Calculated properties

r2SCAN+rVV10 gives Ba4HfAs4 [#137] (at 300 K) a phonon thermal conductivity along the a axis of 1.3 W/mK, a lattice thermal conductivity along the b axis of 1.3 W/mK and a κ_lat (c axis) of 1.3 W/mK. r2SCAN predicts that double perovskite LiLa2OsO6 (at 300 K) has a phonon thermal conductivity along the a axis of 3.5 W/mK, a lattice thermal conductivity along the b axis of 2.4 W/mK and a κ_lat (c axis) of 3.6 W/mK. r2SCAN+U gives CoAs2O6 [#162] (at 600 K) a κL of 9.0 W/mK, an isotope-pure lattice thermal conductivity (LTC) of 9.0 W/mK, a κph with boundary scattering for 100 nm grains of 6.8 W/mK, a thermal diffusivity of the lattice of 2.4 mm²/s, a heat capacity at constant volume (Cv) of 3.74 MJ/(m³ K) and a heat-capacity-weighted mean anharmonic linewidth relative to frequency (%) of 2.0. r2SCAN+rVV10 gives Ba3Al2S6 [C2/c] (at 600 K) a κL of 0.63 W/mK, an isotope-pure lattice thermal conductivity (LTC) of 0.63 W/mK, a κph with boundary scattering for 100 nm grains of 0.56 W/mK, a thermal diffusivity of the lattice of 0.42 mm²/s, a heat capacity at constant volume (Cv) of 1.51 MJ/(m³ K) and a heat-capacity-weighted mean anharmonic linewidth relative to frequency (%) of 6.2. r2SCAN gives Sr5Cr2N6 [#15] (at 300 K) a phonon thermal conductivity along the a axis of 1.5 W/mK, a lattice thermal conductivity along the b axis of 1.4 W/mK and a κ_lat (c axis) of 1.2 W/mK. r2SCAN+U gives ScGa2MoO6 [C2/c] (at 600 K) a κL of 9.4 W/mK, an isotope-pure lattice thermal conductivity (LTC) of 9.5 W/mK, a κph with boundary scattering for 100 nm grains of 5.8 W/mK, a thermal diffusivity of the lattice of 2.9 mm²/s, a heat capacity at constant volume (Cv) of 3.21 MJ/(m³ K) and a heat-capacity-weighted mean anharmonic linewidth relative to frequency (%) of 1.8. r2SCAN+rVV10 predicts that ordered BaTe0.75Se0.25 [#65] (at 300 K) has a phonon thermal conductivity along the a axis of 4.9 W/mK, a lattice thermal conductivity along the b axis of 4.4 W/mK and a κ_lat (c axis) of 5.1 W/mK. r2SCAN predicts that magnesite (MgCO3) [R-3c] (at 300 K) has a κL of 18 W/mK, an isotope-pure lattice thermal conductivity (LTC) of 18 W/mK, a κph with boundary scattering for 100 nm grains of 14 W/mK, a thermal diffusivity of the lattice of 6.7 mm²/s, a heat capacity at constant volume (Cv) of 2.66 MJ/(m³ K) and a heat-capacity-weighted mean anharmonic linewidth relative to frequency (%) of 0.95. In experiments on it, the thermal conductivity is 5.83 W/(m K) (magnesite). r2SCAN gives 3R-CuRhO2 (at 300 K) a κL of 81 W/mK, an isotope-pure lattice thermal conductivity (LTC) of 84 W/mK, a κph with boundary scattering for 100 nm grains of 34 W/mK, a thermal diffusivity of the lattice of 31 mm²/s, a heat capacity at constant volume (Cv) of 2.65 MJ/(m³ K) and a heat-capacity-weighted mean anharmonic linewidth relative to frequency (%) of 0.57. r2SCAN+rVV10 gives PbS [#62] (at 300 K) a phonon thermal conductivity along the a axis of 0.84 W/mK, a lattice thermal conductivity along the b axis of 2.3 W/mK and a κ_lat (c axis) of 2.2 W/mK. In experiments on PbS (Fm-3m), the thermal conductivity is 3 W/(m K) (300 K, less the electrons' part, quoted experimental lattice conductivity). In experiments on PbS (galena, Fm-3m), the thermal conductivity is 2.28 W/(m K) (polycrystal, 298 K). r2SCAN predicts that ZnGa2Se3S [#1] (at 600 K) has a phonon thermal conductivity along the a axis of 4.0 W/mK, a lattice thermal conductivity along the b axis of 4.1 W/mK and a κ_lat (c axis) of 5.1 W/mK. r2SCAN gives Sr2Zn2O2SeS [P3m1] (at 300 K) a κL of 4.5 W/mK, an isotope-pure lattice thermal conductivity (LTC) of 4.6 W/mK, a κph with boundary scattering for 100 nm grains of 3.2 W/mK, a thermal diffusivity of the lattice of 2.4 mm²/s, a heat capacity at constant volume (Cv) of 1.86 MJ/(m³ K) and a heat-capacity-weighted mean anharmonic linewidth relative to frequency (%) of 1.8. r2SCAN+rVV10 predicts that InS [R-3m] (at 300 K) has a κL of 10 W/mK, an isotope-pure lattice thermal conductivity (LTC) of 10 W/mK, a κph with boundary scattering for 100 nm grains of 5.8 W/mK, a thermal diffusivity of the lattice of 7.0 mm²/s, a heat capacity at constant volume (Cv) of 1.45 MJ/(m³ K) and a heat-capacity-weighted mean anharmonic linewidth relative to frequency (%) of 0.68. r2SCAN gives Na5Nd4Si4O16F [I-4] (at 300 K) a κL of 1.0 W/mK, an isotope-pure lattice thermal conductivity (LTC) of 1.0 W/mK, a κph with boundary scattering for 100 nm grains of 0.95 W/mK, a thermal diffusivity of the lattice of 0.42 mm²/s and a heat capacity at constant volume (Cv) of 2.39 MJ/(m³ K). r2SCAN+rVV10 predicts that Bi2GeSe4 [#160] (at 300 K) has a phonon thermal conductivity along the a axis of 2.2 W/mK, a lattice thermal conductivity along the b axis of 2.2 W/mK and a κ_lat (c axis) of 0.44 W/mK. r2SCAN+U gives Mn2VO6 [#136] (at 600 K) a phonon thermal conductivity along the a axis of 9.7 W/mK, a lattice thermal conductivity along the b axis of 9.7 W/mK and a κ_lat (c axis) of 17 W/mK. r2SCAN+rVV10 gives K2MgZr2Se6 [C2/m] (at 300 K) a κL of 1.6 W/mK, an isotope-pure lattice thermal conductivity (LTC) of 1.6 W/mK, a κph with boundary scattering for 100 nm grains of 1.3 W/mK, a thermal diffusivity of the lattice of 1.1 mm²/s, a heat capacity at constant volume (Cv) of 1.43 MJ/(m³ K) and a heat-capacity-weighted mean anharmonic linewidth relative to frequency (%) of 3.8. r2SCAN gives GdCuO2 [R-3m] (at 300 K) a κL of 17 W/mK, an isotope-pure lattice thermal conductivity (LTC) of 17 W/mK, a κph with boundary scattering for 100 nm grains of 7.6 W/mK, a thermal diffusivity of the lattice of 7.9 mm²/s, a heat capacity at constant volume (Cv) of 2.14 MJ/(m³ K) and a heat-capacity-weighted mean anharmonic linewidth relative to frequency (%) of 2.5. r2SCAN+rVV10 predicts that CuIn5Te8 [#111] (at 300 K) has a phonon thermal conductivity along the a axis of 2.4 W/mK, a lattice thermal conductivity along the b axis of 2.4 W/mK and a κ_lat (c axis) of 2.1 W/mK. r2SCAN+U predicts that GaCr(BO3)2 [#148] (at 600 K) has a phonon thermal conductivity along the a axis of 11 W/mK, a lattice thermal conductivity along the b axis of 11 W/mK and a κ_lat (c axis) of 10 W/mK. r2SCAN+rVV10 gives Ba2ScAlTe5 [#36] (at 300 K) a phonon thermal conductivity along the a axis of 2.6 W/mK, a lattice thermal conductivity along the b axis of 0.63 W/mK and a κ_lat (c axis) of 0.94 W/mK. r2SCAN gives 2H-Si (at 600 K) a κL of 53 W/mK, an isotope-pure lattice thermal conductivity (LTC) of 54 W/mK, a κph with boundary scattering for 100 nm grains of 24 W/mK, a thermal diffusivity of the lattice of 27 mm²/s, a heat capacity at constant volume (Cv) of 1.93 MJ/(m³ K) and a heat-capacity-weighted mean anharmonic linewidth relative to frequency (%) of 0.74. r2SCAN gives olivine Mn2GeS4 (at 300 K) a κL of 2.4 W/mK, an isotope-pure lattice thermal conductivity (LTC) of 2.4 W/mK, a κph with boundary scattering for 100 nm grains of 1.7 W/mK, a thermal diffusivity of the lattice of 1.3 mm²/s, a heat capacity at constant volume (Cv) of 1.86 MJ/(m³ K) and a heat-capacity-weighted mean anharmonic linewidth relative to frequency (%) of 3.1. r2SCAN predicts that Ca2BiH [#129] (at 300 K) has a κL of 3.3 W/mK, an isotope-pure lattice thermal conductivity (LTC) of 3.3 W/mK, a κph with boundary scattering for 100 nm grains of 2.4 W/mK, a thermal diffusivity of the lattice of 2.3 mm²/s, a heat capacity at constant volume (Cv) of 1.41 MJ/(m³ K) and a heat-capacity-weighted mean anharmonic linewidth relative to frequency (%) of 2.4. r2SCAN gives Mg2Sc3CrS8 [R-3m] (at 300 K) a phonon thermal conductivity along the a axis of 12 W/mK, a lattice thermal conductivity along the b axis of 12 W/mK and a κ_lat (c axis) of 12 W/mK. r2SCAN+U predicts that NiPt(BO3)2 [#148] (at 300 K) has a phonon thermal conductivity along the a axis of 36 W/mK, a lattice thermal conductivity along the b axis of 36 W/mK and a κ_lat (c axis) of 20 W/mK. r2SCAN gives shandite Co3InSnS2 (at 300 K) a phonon thermal conductivity along the a axis of 5.8 W/mK, a lattice thermal conductivity along the b axis of 5.8 W/mK and a κ_lat (c axis) of 3.4 W/mK. r2SCAN gives Cu2ZnSiSe4 [Pmn21] (at 600 K) a phonon thermal conductivity along the a axis of 2.3 W/mK, a lattice thermal conductivity along the b axis of 2.0 W/mK and a κ_lat (c axis) of 2.5 W/mK. r2SCAN predicts that double perovskite NaCa2IO6 (at 300 K) has a phonon thermal conductivity along the a axis of 2.7 W/mK, a lattice thermal conductivity along the b axis of 2.8 W/mK and a κ_lat (c axis) of 2.4 W/mK. r2SCAN+U predicts that wolframite-type MnMoO4 (at 300 K) has a phonon thermal conductivity along the a axis of 4.5 W/mK, a lattice thermal conductivity along the b axis of 2.7 W/mK and a κ_lat (c axis) of 7.1 W/mK. r2SCAN predicts that SrZn2P2 [#164] (at 300 K) has a phonon thermal conductivity along the a axis of 8.9 W/mK, a lattice thermal conductivity along the b axis of 8.9 W/mK and a κ_lat (c axis) of 5.9 W/mK. r2SCAN+U gives SrCrF4 [#140] (at 300 K) a phonon thermal conductivity along the a axis of 3.7 W/mK, a lattice thermal conductivity along the b axis of 3.7 W/mK and a κ_lat (c axis) of 4.3 W/mK.